Simulation summary

r2SCAN, harmonic gives ZnInAlO4 (space group Cmcm, no. 63) a vibrational entropy at 298 K by r2SCAN of 128.1 J/(mol K), a highest phonon at Γ without the LO shift by r2SCAN of 790 cm⁻¹, a most imaginary phonon (negative, or 0 if there is none) by r2SCAN of 0 cm⁻¹, a lowest optical phonon at Γ (negative if imaginary) by r2SCAN of 80 cm⁻¹, a mean phonon frequency by r2SCAN of 383 cm⁻¹ and a zero-point energy by r2SCAN of 71.3 meV per atom. DFT-r2SCAN predicts that Pt2AsO6 (space group P42/mnm, no. 136) has an energy above hull of 76 meV/atom, a cohesive energy of 4.24 eV/atom, a states at Fermi level of 0.16 per eV per atom, an unenhanced Sommerfeld coefficient of 3.33 mJ/(mol K²), a density of 9.65 g/cm³ and a formation energy with spin-orbit coupling of -0.782 eV/atom. When MnO2 (P42/mnm) is measured, the standard entropy is 53.1 J/(mol K) (298.15 K, evaluated compilation). PBEsol, harmonic gives rutile manganese dioxide (MnO2) a ratio of the lowest phonon gap's upper edge to its lower (1 if there is no gap) by PBEsol of 1, a zero-point energy by PBEsol of 78.8 meV per atom and a vibrational entropy at 298 K by PBEsol of 41.4 J/(mol K). DFT-r2SCAN predicts that Y3Rh2AuIn3 (space group P-62m, no. 189) has an energy above hull of 43 meV/atom, a cohesive energy of 4.58 eV/atom, a states at Fermi level of 0.70 per eV per atom, an unenhanced Sommerfeld coefficient of 14.85 mJ/(mol K²), a density of 8.61 g/cm³ and a formation energy with spin-orbit coupling of -0.826 eV/atom. r2SCAN, harmonic gives Zr5CTe3 (space group Pnma) a ratio of the lowest phonon gap's upper edge to its lower (1 if there is no gap) by r2SCAN of 1.07, a zero-point energy by r2SCAN of 34.4 meV per atom and a vibrational entropy at 298 K by r2SCAN of 298.8 J/(mol K). r2SCAN+rVV10 gives boron trichloride (BCl3) (space group P63/m, no. 176) a vibrational entropy (50 K) of 29.6 J/(mol K), a vibrational entropy (100 K) of 61.6 J/(mol K), a vibrational entropy (200 K) of 104.0 J/(mol K), a vibrational entropy (298 K) of 133.6 J/(mol K), a vibrational entropy (600 K) of 194.0 J/(mol K) and a vibrational entropy (1000 K) of 242.4 J/(mol K). PBEsol+DMFT predicts that a (11-20)-oriented surface of Ir3Co (space group P-6m2, no. 187) (4.0 Å thin film) has an electronic heat capacity coefficient γ of 30.100 mJ/(mol K²). DFT-r2SCAN gives V6CoPd (space group Pm-3, no. 200) an energy above hull of 26 meV/atom, a cohesive energy of 4.74 eV/atom, a states at Fermi level of 0.97 per eV per atom, an unenhanced Sommerfeld coefficient of 18.24 mJ/(mol K²) and a density of 7.51 g/cm³.